Computed values

## AuCuNa4P2 [C2/m, no. 12]
HSE06 results
calculated energy gap: 1.06 eV

## AmK2F7 [C2/c, no. 15]
HSE06 results
calculated energy gap: 2.33 eV

## SiAs [Cmc21, no. 36]
r²SCAN+rVV10 results
calculated energy gap: 1.48 eV
experimental value: SiAs (C2/m): band gap = 1.45 eV (powder, diffuse reflectance)

## LaCrO3 [Pnma]
r²SCAN+U results
calculated energy gap: 2.93 eV
experimental value: band gap = 3.21 eV (powder)

## Sr2SeAt2 [P-3m1, no. 164]
HSE06 results
calculated energy gap: 3.41 eV

## BaPd2SnS4 [C2]
HSE06 results
calculated energy gap: 1.16 eV

## beta-HgI2
HSE06@PBE results
calculated energy gap: 2.83 eV
experimental value: band gap = 2.39 eV (β)

## C6H2Br2N2O [P212121, no. 19]
HSE06 results
calculated energy gap: 2.72 eV

## Fe3Co4In [Im-3m]
r²SCAN results
calculated energy gap: 0.00 eV

## MoY2O6 [Aea2, no. 41], in the Bi2MoO6 lattice
optB88-vdW results
calculated energy gap: 2.81 eV

## PbAlMn2 [I4mm, no. 107]
HSE12s results
calculated energy gap: 0.00 eV

## Cu3ThLaBaSb4 [P1, no. 1]
r²SCAN+rVV10 results
calculated energy gap: 0.40 eV

## Ba2CN2Br2 [C2/m], (010) surface, 4.6 Å film
HSE06 results
calculated energy gap: 4.08 eV

## BiMoN3 [Ama2]
r²SCAN results
calculated energy gap: 0.83 eV

## wurtzite AlAs
HSE06 results
calculated energy gap: 2.39 eV
experimental value: AlAs (F-43m): band gap = 2.16 eV (approximate)

## Mo4GaS8 [F-43m, no. 216], r²SCAN-relaxed geometry
G0W0 from HSE06 with spin-orbit coupling results
calculated energy gap: 0.86 eV

## Ni4Ta2O9 [P-3c1]
HSE06 results
calculated energy gap: 4.67 eV

## NiPS3 [C2/m, no. 12], at the r2SCAN+rVV10 geometry
HISS results
calculated energy gap: 3.63 eV
experimental value: band gap = 1.6 eV

## ZrNpCsTe5 [Pmma, no. 51]
r²SCAN+rVV10 results
calculated energy gap: 0.00 eV

## VYGe(001) slab [P4/nmm, no. 129], 7.6 Å slab
PBEsol+DMFT results
calculated energy gap: 0.00 eV

## VBeRb2S4 [Fddd, no. 70]
HSE06 results
calculated energy gap: 1.36 eV

## RuAgCsCl6 [P312, no. 149]
HSE06 results
remark: doubtful: the cells may be in different spin or electronic states, so their differences needn't come from the stated change
calculated energy gap: 0.34 eV

## Zr8Mo15O64S [Cm, no. 8]
HSE06 results
calculated energy gap: 4.44 eV

## Zr3Ba4O10 [I4/mmm, no. 139]
r²SCAN results
calculated energy gap: 3.71 eV